DFT results

PET-OMat-S (machine-learned potential) gives MoV$_2$Te$_4$ (C2/m) a V/N of 23.9 Å^3/atom.
PET-OMat-S (machine-learned potential) predicts that ScAuAl (P-62c) (+0.8% biaxial strain in the (10-10) plane) has a V/N of 18.9 Å^3/atom.
DFT (r2SCAN) predicts that dinickel nitride (Ni$_2$N) (P4/mmm) has a V/N of 9.3 Å^3/atom.
DFT (r2SCAN) gives MgVO(AsO$_4$) (P2$_1$2$_1$2$_1$) a V/N of 12.7 Å^3/atom.
DFT (r2SCAN) gives AgZnGaS3 (I-42d) a V/N of 20.8 Å^3/atom.
DFT (r2SCAN) gives Fe2Pd8Cu (C2/m) a V/N of 14.3 Å^3/atom.
SevenNet-0 (machine-learned potential) predicts that rock-salt indium arsenide (Fm$\bar{3}$m) has a V/N of 23.8 Å^3/atom. In experiments on InAs (F-43m), the volume is 27.79 Å³/atom (diffraction).
DFT (r2SCAN) gives Cs$_2$AgIn$_2$GaTe$_6$ (C2/c) a V/N of 39.7 Å^3/atom.
DFT (r2SCAN) predicts that Na$_2$Cu(SO$_4$)$_2$·6H$_2$O (P2$_1$/c) has a V/N of 9.6 Å^3/atom. As measured, it has a volume of 10.97 Å³/atom (291 K, diffraction).
DFT (r2SCAN) gives Mg4SeSTe2 (C2) a V/N of 28.6 Å^3/atom.
DFT (r2SCAN) gives YZn$_2$AlGa (F222) a V/N of 18.0 Å^3/atom.
DFT (r2SCAN) predicts that La3GeN (Pm-3m) has a V/N of 25.4 Å^3/atom.